Computed values

| Crystal | Symmetry | Case | Method | Remark | Result | lab value |
|---|---|---|---|---|---|---|
| hcp calcium (Ca) | - | - | DFT (LDA) | - | frequency of the lowest Γ-point optical mode (negative values denote imaginary frequencies) 70.11 cm^-1; orientation-averaged linear thermal expansion coefficient α_L(300 K) 18.45 ×10⁻⁶ K⁻¹; basal-plane linear expansion coefficient α_⊥ at 300 K 18.13 ×10⁻⁶ K⁻¹; linear thermal expansion coefficient parallel to the c axis at 300 K 19.10 ×10⁻⁶ K⁻¹; mean Gruneisen parameter ⟨γ⟩ (300 K) 0.991; heat capacity at constant pressure (300 K) 25.59 J/(mol K) | Ca (Fm-3m): linear thermal expansion coefficient 23 10⁻⁶/K (273 K), Grüneisen parameter 1.2; Ca (α (A1), Fm-3m): linear thermal expansion coefficient 22 10⁻⁶/K (273 to 373 K); Ca (α, Fm-3m): linear thermal expansion coefficient 22.3 10⁻⁶/K (293 to 573 K), heat capacity 25.31 J/(mol K) (298.15 K) |
| RhAg2F8 | C2/m | - | PBEsol+DMFT | - | linear specific heat coefficient γ 48.02 mJ/(mol K²) | - |
| Ta3Mo3Sb2 | R32 | on the lattice of V3Mo3Sb2 | PBEsol+DMFT | - | linear specific heat coefficient γ 9.376 mJ/(mol K²) | - |
| Sr2Ca2Cu3GaO9 | Ima2 | - | DFT-r2SCAN | - | distance to the convex hull 15 meV/atom; E_coh 4.92 eV/atom; DOS at the Fermi level 0.16 per eV per atom; bare electronic specific heat coefficient γ 6.6 mJ/(mol K²); mass density 5.17 g/cm3 | - |
| SrPd4In6 | P-6m2 | - | DFT-r2SCAN | - | distance to the convex hull 14 meV/atom; E_coh 3.56 eV/atom; DOS at the Fermi level 0.33 per eV per atom; bare electronic specific heat coefficient γ 8.6 mJ/(mol K²); mass density 8.57 g/cm3 | - |
| SrGeOSe2 | P2_12_12_1 | - | DFT-r2SCAN | - | constant-volume heat capacity (Cv, 50 K) 43.0 J/(mol K); constant-volume heat capacity (Cv, 100 K) 74.5 J/(mol K); constant-volume heat capacity (Cv, 200 K) 100.0 J/(mol K); constant-volume heat capacity (Cv, 298 K) 110.0 J/(mol K); constant-volume heat capacity (Cv, 600 K) 120.0 J/(mol K); constant-volume heat capacity (Cv, 1000 K) 123.0 J/(mol K) | - |
| Fe3As | Pm-3n | - | PBEsol+DMFT | - | linear specific heat coefficient γ 114.88 mJ/(mol K²) | - |
| SrV10O15 | Cmce | - | r2SCAN+U | - | constant-volume heat capacity (Cv, 50 K) 47 J/(mol K); constant-volume heat capacity (Cv, 100 K) 156 J/(mol K); constant-volume heat capacity (Cv, 200 K) 372 J/(mol K); constant-volume heat capacity (Cv, 298 K) 489 J/(mol K); constant-volume heat capacity (Cv, 600 K) 601 J/(mol K); constant-volume heat capacity (Cv, 1000 K) 629 J/(mol K) | - |
| Zr4Si4SeS3 | I4mm | - | DFT-r2SCAN | - | orientation-averaged linear thermal expansion coefficient α_L(300 K) 8.252 ×10⁻⁶ K⁻¹; mean Gruneisen parameter ⟨γ⟩ (300 K) 1.359; heat capacity at constant pressure (300 K) 268.4 J/(mol K); S_298.15 289.6 J/(mol K) | - |
| Hf4GaC2Bi | P-6m2 | - | DFT-r2SCAN | - | distance to the convex hull 55 meV/atom; E_coh 6.46 eV/atom; DOS at the Fermi level 0.26 per eV per atom; bare electronic specific heat coefficient γ 4.88 mJ/(mol K²); mass density 12.31 g/cm3; formation energy per atom including spin-orbit coupling -0.730 eV/atom | - |
| AuPt2 | P-3m1 | - | PET-OMAD-S (machine-learned potential) | - | frequency of the lowest Γ-point optical mode (negative values denote imaginary frequencies) 60.39 cm^-1; orientation-averaged linear thermal expansion coefficient α_L(300 K) 9.627 ×10⁻⁶ K⁻¹; basal-plane linear expansion coefficient α_⊥ at 300 K 7.840 ×10⁻⁶ K⁻¹; linear thermal expansion coefficient parallel to the c axis at 300 K 13.20 ×10⁻⁶ K⁻¹; mean Gruneisen parameter ⟨γ⟩ (300 K) 2.561; heat capacity at constant pressure (300 K) 74.46 J/(mol K) | - |
| Au3O4 | P21/c | - | DFT-r2SCAN | - | distance to the convex hull 50 meV/atom; E_coh 3.18 eV/atom; DOS at the Fermi level 0.37 per eV per atom; bare electronic specific heat coefficient γ 6.09 mJ/(mol K²); mass density 11.11 g/cm3; formation energy per atom including spin-orbit coupling -0.113 eV/atom | - |
| Y2MgGa2 | P4/mbm | - | DFT-r2SCAN | - | distance to the convex hull 18 meV/atom; E_coh 3.76 eV/atom; DOS at the Fermi level 0.58 per eV per atom; bare electronic specific heat coefficient γ 6.85 mJ/(mol K²); mass density 4.86 g/cm3 | - |
| Y6PdAl2 | P4_2/mnm | - | DFT-r2SCAN | - | distance to the convex hull 71 meV/atom; E_coh 4.37 eV/atom; DOS at the Fermi level 0.77 per eV per atom; bare electronic specific heat coefficient γ 16.29 mJ/(mol K²); mass density 4.81 g/cm3 | - |
| WFeRh2 | I4/mmm | - | DFT-r2SCAN | - | distance to the convex hull 55 meV/atom; E_coh 6.05 eV/atom; DOS at the Fermi level 0.58 per eV per atom; bare electronic specific heat coefficient γ 5.48 mJ/(mol K²); mass density 13.41 g/cm3; formation energy per atom including spin-orbit coupling -0.162 eV/atom | - |
| SrCuNiP2 | I-4m2 | - | PBEsol+DMFT | - | linear specific heat coefficient γ 4.500 mJ/(mol K²) | - |
| LaAgAl | C2/m | - | DFT-r2SCAN | - | distance to the convex hull 31 meV/atom; E_coh 3.87 eV/atom; DOS at the Fermi level 0.66 per eV per atom; bare electronic specific heat coefficient γ 4.68 mJ/(mol K²); mass density 6.22 g/cm3 | - |
| CaPd2GeP | Fmm2 | - | PBEsol+DMFT | - | linear specific heat coefficient γ 4.300 mJ/(mol K²) | - |
| Ta2Ti3CN4 | P3m1 | - | PBEsol+DMFT | - | linear specific heat coefficient γ 22.80 mJ/(mol K²) | - |
| Ca2PdAu | Fm-3m | - | DFT-r2SCAN | - | distance to the convex hull 37 meV/atom; E_coh 3.67 eV/atom; DOS at the Fermi level 0.51 per eV per atom; bare electronic specific heat coefficient γ 4.80 mJ/(mol K²); mass density 7.06 g/cm3; formation energy per atom including spin-orbit coupling -0.745 eV/atom | - |
| HfPdSi | P2_1/m | - | DFT-r2SCAN | - | distance to the convex hull 8 meV/atom; E_coh 6.02 eV/atom; DOS at the Fermi level 0.24 per eV per atom; bare electronic specific heat coefficient γ 1.68 mJ/(mol K²); mass density 10.8 g/cm3; formation energy per atom including spin-orbit coupling -0.970 eV/atom | - |
| a-Hf0.54Sc0.25La0.21O1.77 | - | - | r2SCAN+rVV10 | a learned potential made the glass | vibrational entropy S_vib at 300 K 2.54 k_B per atom; zero point energy E_ZP 63.8 meV/atom | - |
| BaAg6O4 | Pnna | - | DFT-r2SCAN | - | 50 K vibrational entropy 87 J/(mol K); 100 K vibrational entropy 186 J/(mol K); 200 K vibrational entropy 320 J/(mol K); 298 K vibrational entropy 414 J/(mol K); 600 K vibrational entropy 594 J/(mol K); 1000 K vibrational entropy 732 J/(mol K) | - |
| Zr2Cu | I4/mmm | - | DFT-r2SCAN | - | constant-volume heat capacity (Cv, 50 K) 27.9 J/(mol K); constant-volume heat capacity (Cv, 100 K) 54.3 J/(mol K); constant-volume heat capacity (Cv, 200 K) 68.7 J/(mol K); constant-volume heat capacity (Cv, 298 K) 72.0 J/(mol K); constant-volume heat capacity (Cv, 600 K) 74.1 J/(mol K); constant-volume heat capacity (Cv, 1000 K) 74.7 J/(mol K) | - |
| Ni14GaSn | P4/mmm | - | DFT-r2SCAN | - | distance to the convex hull 42 meV/atom; E_coh 4.51 eV/atom; DOS at the Fermi level 1.07 per eV per atom; bare electronic specific heat coefficient γ 40.5 mJ/(mol K²); mass density 9.34 g/cm3; formation energy per atom including spin-orbit coupling -0.061 eV/atom | - |
| InSn2Bi | P4/mmm | - | r2SCAN+rVV10 | - | distance to the convex hull 161 meV/atom; E_coh 2.89 eV/atom; DOS at the Fermi level 0.53 per eV per atom; bare electronic specific heat coefficient γ 5.04 mJ/(mol K²); mass density 8.41 g/cm3; formation energy per atom including spin-orbit coupling 0.144 eV/atom | - |
| YScZn | Pnma | - | DFT-r2SCAN | - | distance to the convex hull 4 meV/atom; E_coh 3.49 eV/atom; DOS at the Fermi level 0.25 per eV per atom; bare electronic specific heat coefficient γ 1.77 mJ/(mol K²); mass density 4.79 g/cm3 | - |
| Heusler Ru2VGa | - | - | DFT-r2SCAN | - | 50 K vibrational entropy 4.8 J/(mol K); 100 K vibrational entropy 27.2 J/(mol K); 200 K vibrational entropy 75.6 J/(mol K); 298 K vibrational entropy 110.4 J/(mol K); 600 K vibrational entropy 177.2 J/(mol K); 1000 K vibrational entropy 227.6 J/(mol K) | - |
| V5Mo | P-3m1 | - | DFT-r2SCAN | - | distance to the convex hull 3 meV/atom; E_coh 4.89 eV/atom; DOS at the Fermi level 1.12 per eV per atom; bare electronic specific heat coefficient γ 15.78 mJ/(mol K²); mass density 7.05 g/cm3 | - |
| BaCaIrGa | R3m | - | r2SCAN+rVV10 | - | distance to the convex hull 61 meV/atom; E_coh 4.22 eV/atom; DOS at the Fermi level 0.60 per eV per atom; bare electronic specific heat coefficient γ 5.68 mJ/(mol K²); mass density 5.71 g/cm3; formation energy per atom including spin-orbit coupling -0.446 eV/atom | - |
| La4SiSbN | Cmcm | - | r2SCAN+rVV10 | - | distance to the convex hull 76 meV/atom; E_coh 5.30 eV/atom; DOS at the Fermi level 0.55 per eV per atom; bare electronic specific heat coefficient γ 9.03 mJ/(mol K²); mass density 6.00 g/cm3; formation energy per atom including spin-orbit coupling -1.111 eV/atom | - |
| U2Pd2In | P4/mbm | - | DFT-r2SCAN | - | distance to the convex hull 38 meV/atom; E_coh 4.76 eV/atom; DOS at the Fermi level 0.97 per eV per atom; bare electronic specific heat coefficient γ 11.50 mJ/(mol K²); mass density 11.71 g/cm3 | Sommerfeld coefficient 393 mJ/(mol K²) (from the specific heat) |